At the DFT-PBE level, NaCl-type ScS (under uniaxial strain of +1.5% in the [110] direction) shows a mean atomic volume of 18 Å³ per atom. Experimentally, unstrained ScS (Fm-3m) has a volume of 17.23 Å³/atom (diffraction).
At the r²SCAN+rVV10 level, Cs2NaVCl6 [Fm-3m] shows a mean atomic volume of 27 Å³ per atom. As measured, it has a volume of 27.72 Å³/atom (296 K, diffraction).
At the r²SCAN+rVV10 level, Cs2CaSnTe4 [I-42m] shows a mean atomic volume of 40 Å³ per atom.
According to DFT-PBE, Mg3S2 [R32] has a mean atomic volume of 21 Å³ per atom.